First-principles data

Compound & Symmetry & Case & Method & Remark & Result & experimental value \\
\hline
Ti$_4$AlN$_3$ & P6$_3$/mmc & - & DFT-r2SCAN & - & rigidity modulus μ of the isotropic aggregate 164 GPa; polycrystalline Young's modulus E 391 GPa; isotropic transverse contraction ratio 0.194; elastic modulus C$_{11}$ 437 GPa; elastic modulus C$_{12}$ 108 GPa; elastic modulus C$_{13}$ 108 GPa & shear modulus 127 GPa, Young's modulus 310 GPa, Poisson's ratio 0.22 (polycrystal, 295 K, ultrasonic pulse-echo) \\
W5Mo & Cmmm & - & r2SCAN, intrinsic part, bands filled at 300 K & - & r²SCAN intrinsic SHC for a spin current polarized along its flow direction 67 ħ/e S/cm; r2SCAN SHC -722 ħ/e S/cm & - \\
ordered Mg$_{0.25}$Zn$_{0.75}$O & Pmn2$_1$ & - & DFT-r2SCAN & - & electronic contribution to the dielectric constant from r2SCAN 3.77 & - \\
NbMo2S3Se3 & P3m1 & +0.5% uniaxial strain along [1-100] & rev-vdW-DF2 & - & V/N 20 Å^3/atom & - \\
ordered Ge$_{0.875}$Sn$_{0.125}$ & Cm & - & DFT-PBEsol & - & lowest zone-center optical phonon frequency (negative if imaginary) 48.01 1/cm & - \\
Hg$_2$GeTe$_4$ & I-42m & - & rev-vdW-DF2 & - & lowest zone-center optical phonon frequency (negative if imaginary) 34.74 1/cm & - \\
RhInO$_3$ & Pnma & - & r2SCAN with spin–orbit coupling & The undoped crystal's own electrons and holes change the coefficient by 10 μV/K or more up to 10¹⁹ per cm³ at 900 K, and the second set's often at heavier doping and lower temperature too. Those values, of which some even have their sign reversed, hang on the gap, and on giving electrons and holes the same relaxation time. r2SCAN usually makes a gap too narrow. HSE06 gives these bands a gap of 2.17 eV & intrinsic Seebeck coefficient at 600 K -346 μV K⁻¹; intrinsic Seebeck coefficient at 900 K -246 μV K⁻¹ & - \\
Cd$_2$Na$_{13}$ & P-1 & (0 1 1) surface & r2SCAN+rVV10 & - & γ$_{surf}$ 0.3 J/m2 & - \\
C$_{16}$H$_{14}$Cl$_2$N$_2$ & P-1 & - & r2SCAN+rVV10 & - & average partial charge on carbon by Bader partitioning 0.13 e; average partial charge on hydrogen by Bader partitioning 0.05 e; average partial charge on nitrogen by Bader partitioning -1.15 e; average partial charge on chlorine by Bader partitioning -0.27 e & - \\
α-chromic oxide & - & - & DFT-PBEsol & not the ground state; without LO-TO splitting & ω$_{max}$(Γ) 601 1/cm & - \\
Zn$_4$AuCu$_8$ & Pmm2 & - & DFT-r2SCAN & - & electronic density of states at the Fermi level N(E$_F$) 0.27 per eV per atom & - \\
Ga$_2$Mn$_6$C & P4/mmm & - & DFT-r2SCAN & - & C$_{abs}$/V of a small sphere in water (400–700 nm) 14 μm²/μm³; C$_{abs}$/V of a small sphere in water (700–1350 nm) 5.3 μm²/μm³ & - \\
ZnHf$_4$O$_2$S & P-6m2 & - & MACE-MPA-0 (machine-learned potential) & - & lowest zone-center optical phonon frequency (negative if imaginary) 41.96 1/cm & - \\
Y3ZnGa & Cmcm & - & DFT-r2SCAN & metallic, and in good metals electrons carry most of the heat & bulk-to-shear modulus ratio 1.56; v$_l$ 4.56 km/s; transverse sound velocity 2.68 km/s; Debye-averaged speed of sound 2.97 km/s; θ$_{Debye}$ 303 K; κ$_{ph}$,min 0.65 W/(m·K) & - \\
Tc$_7$U$_4$Si$_6$ & Im-3m & - & DFT-r2SCAN & - & maximum atomic magnetic moment μ$_{max}$ 0.95 Bohr magnetons; spontaneous magnetization 0.12 T; magnitude of the spin polarisation of the Fermi-level density of states 20 %; E(lowest non-FM order) − E(FM) 37 meV per magnetic atom & - \\
MgCa$_2$Sr$_2$ & I4/mmm & (1 1 0) surface, 8.8 Å thick film & r2SCAN+SOC & - & theoretical band gap E$_g$ 0.0 eV & - \\
Pd$_2$BaS$_4$ & P2$_1$/m & chlorine at the sulfur position (Cl$_{S}$), on the 2e position, fractional coordinates 0.8, 0.25, 0.51 & r2SCAN with HSE06 band edges & - & no-phonon line energy for electron trapping by the defect in charge state +1 1.04 eV; d$_{FC}$ (electron capture, initial charge state +1) 0.45 eV; average vibrational quantum for electron capture by a centre of charge +1 21 meV; lower bound on the HR factor for electron capture at charge +1 21.8; classical nonradiative multiphonon (NMP) barrier for electron capture in charge state +1 0.19 eV; PL peak position for radiative electron capture by the +1 charge state 0.59 eV & - \\
Cu$_2$PtNi$_6$ & C2/m & - & DFT-r2SCAN & - & V$_{zz}$(Cu) 1.44 ×10²¹ V/m²; asymmetry parameter η of the Cu EFG tensor 0.23; Cu quadrupolar coupling magnitude 7.64 MHz; highest Cu NQR frequency 3.85 MHz & - \\
PdMg$_3$Y$_3$Si$_2$ & P-62m & - & DFT-r2SCAN & - & interband ε$_2$ at 0.5 eV 23; interband ε$_2$ at 0.75 eV 30; interband ε$_2$ at 1 eV 30; interband ε$_2$ at 1.25 eV 19; interband ε$_2$ at 1.5 eV 19; interband ε$_2$ at 2 eV 20 & - \\
SrYO(BO3) & Pnma & - & DFT-r2SCAN & - & energy offset between the first and second valence bands 0.00 eV & - \\
AlIn$_2$ScO$_6$ & R3 & 600 K & DFT-r2SCAN & - & 50% thermal conductivity accumulation frequency at 100 nm grain size 84 1/cm; 90% thermal conductivity accumulation frequency at 100 nm grain size 244 1/cm & - \\
monoclinic hafnium dioxide & - & sulfur–niobium complex (S$_{O}$–Nb$_{Hf}$) & DFT-HSE06 & some electrons of Nb_Hf–S_O(-2) may be the host's own; a level of Nb_Hf–S_O may be missing & transition level ε(2−/−) measured from the VBM 5.52 eV; transition level ε(2−/−) measured down from the CBM 0.16 eV & - \\
RhYO$_3$ & Pnma & - & DFT-r2SCAN & - & per-axis rms displacement of Y atoms from equilibrium at 298 K 0.068 Å; per-axis rms displacement of Rh atoms from equilibrium at 298 K 0.054 Å; per-axis rms displacement of O atoms from equilibrium at 298 K 0.079 Å & - \\
ordered Ga$_{0.625}$Al$_{0.375}$As & R3m & R3m ordered phase, 38% dissimilar pairs & DFT-HSE06 & doubtful: the cell may not be fully relaxed & V/N 23 Å^3/atom & - \\
Ge$_{10}$Si$_5$C & P1 & neutral germanium vacancy defect (Vac$_{Ge}$) (site 4 of 10), 32 atoms per supercell & DFT-PBEsol & doubtful: it relaxed to a cell whose proportions differ from the given one's by over 8% & electronic DOS in a window of about ±0.4 eV centered on the Fermi energy 0.153 states/eV per atom & - \\
Zn2TeSe & Pmc21 & - & DFT-r2SCAN & - & theoretical band gap E$_g$ 1.6 eV & ZnSe0.5Te0.5 (alloy, F-43m): band gap 2.3 eV \\
Pd8SiAs2 & C2/m & - & DFT-r2SCAN & metallic, and in good metals electrons carry most of the heat & bulk-to-shear modulus ratio 5.70; v$_l$ 4.42 km/s; transverse sound velocity 1.67 km/s; Debye-averaged speed of sound 1.89 km/s; θ$_{Debye}$ 228 K; κ$_{ph}$,min 0.71 W/(m·K) & - \\
MnBa$_2$TeO$_6$ & Fm-3m & - & GW (G₀W₀@r2SCAN) & - & theoretical lowest direct bandgap 2.26 eV; theoretical band gap with SOC 2.27 eV; quasiparticle renormalization factor Z at the VBM 0.74; renormalisation factor Z at the conduction-band minimum 0.81 & - \\
RuCdKCl$_6$ & P312 & - & r2SCAN+rVV10 & - & net magnetization 0.0 μB per atom & - \\
Re$_3$FeLa$_5$O$_{16}$ & P-1 & - & r2SCAN+U & - & V$_{zz}$(Fe) 16.0 ×10²¹ V/m²; asymmetry parameter η of the Fe EFG tensor 0.12 & - \\
GaPd$_4$Ca$_2$Si$_3$ & P-4m2 & - & DFT-r2SCAN & - & spectral extent of optical hyperbolicity 0.00 eV; absorptive part ε$_2$ of the interband dielectric function averaged from 800 to 2500 nm 38 & - \\
InAs (indium(III) arsenide) & - & lithium at the indium position (Li$_{In}$), in the growth regime where the defect forms most readily & r2SCAN+rVV10 with HSE06 band edges & further charges may be stable & defect formation energy E^f for a mid-gap Fermi level 1.70 eV & - \\